DFT results

At the r2SCAN+rVV10 level, Rb<sub>2</sub>AuI<sub>6</sub> (P-1, No. 2) shows a V/N of 44 Å3/atom.
At the r2SCAN+D3(BJ)-ATM level, Cd3ZnO4 (P-43m) (+0.5% biaxial strain in the (110) plane) shows a V/N of 15 Å3/atom.
At the r2SCAN+rVV10 level, KUAu<sub>2</sub>Sb<sub>2</sub> (P-3m1, No. 164) shows a V/N of 28 Å3/atom.
At the DFT (PBEsol) level, Na2MgSnSe4 (I-4) (at 1 GPa) (remark: doubtful: it relaxed to a cell whose proportions differ from the given one's by over 8%) shows a V/N of 27 Å3/atom.
According to r2SCAN meta-GGA, LiSrCaMg2AlN4 (C2/m) has a V/N of 13 Å3/atom.
At the r2SCAN meta-GGA level, Ca2Ni5B4 (C2/m) (no spin) shows a V/N of 12 Å3/atom.
At the SevenNet-l3i5 (machine-learned potential) level, CsAcF<sub>4</sub> (P4/mmm, No. 123) (uniaxially strained by +3% along [001]) shows a V/N of 22 Å3/atom.
According to r2SCAN+rVV10, Y<sub>2</sub>BiO<sub>2</sub> (I4/mmm, No. 139) has a V/N of 20 Å3/atom.
At the r2SCAN meta-GGA level, La<sub>3</sub>CuZn<sub>2</sub> (Cmmm, No. 65) shows a V/N of 26 Å3/atom.
At the r2SCAN meta-GGA level, EuAgIn (Imm2, No. 44) shows a V/N of 26 Å3/atom.
According to r2SCAN+rVV10, C2H8NO6P (P21/c) has a V/N of 9 Å3/atom. In the lab, it shows a volume of 8.77 Å³/atom (diffraction).
At the r2SCAN meta-GGA level, Ba<sub>2</sub>Pd(PO<sub>4</sub>)<sub>2</sub> (C2/m, No. 12) shows a V/N of 16 Å3/atom.
At the r2SCAN meta-GGA level, CuRuO<sub>4</sub> (Pnc2, No. 30) shows a V/N of 10 Å3/atom.
At the r2SCAN meta-GGA level, Ho2Ti2O7 (Fd-3m) shows a V/N of 12 Å3/atom.
According to r2SCAN+rVV10, C12H17ClN4O (P-1) has a V/N of 9 Å3/atom.
According to r2SCAN meta-GGA, Ca2Au2Cd3 (C2/m) has a V/N of 23 Å3/atom.
According to r2SCAN meta-GGA, NaNbO3 (Pmn21) has a V/N of 12 Å3/atom. As measured, NaNbO3 (Pbcm) has a volume of 11.92 Å³/atom (diffraction).
At the DFT-LDA level, HfVSi (P4/nmm, No. 129) shows a V/N of 15 Å3/atom.
At the r2SCAN+U level, ZnFe2(SeO4)4 (P-1) shows a V/N of 16 Å3/atom.
At the r2SCAN meta-GGA level, BaCuP<sub>2</sub>O<sub>7</sub> (P-1, No. 2) shows a V/N of 13 Å3/atom. Experiment gives BaCuP2O7 (P-1) a volume of 12.84 Å³/atom (diffraction).
At the SOGGA11 level, LiAg2SbS4 (I-4) (-0.5% uniaxial strain along [110]) shows a V/N of 26 Å3/atom.
According to r2SCAN meta-GGA, Mo<sub>2</sub>Ni<sub>5</sub>Pt<sub>5</sub> (C2/m, No. 12) has a V/N of 13 Å3/atom.
At the PET-OMAD-S (machine-learned potential) level, In<sub>2</sub>Ga<sub>4</sub>AlP<sub>7</sub> (R3m, No. 160) shows a V/N of 22 Å3/atom.
According to DFT (PBEsol), Sc<sub>5</sub>Ag<sub>4</sub>Tl (P4/mmm, No. 123) has a V/N of 20 Å3/atom.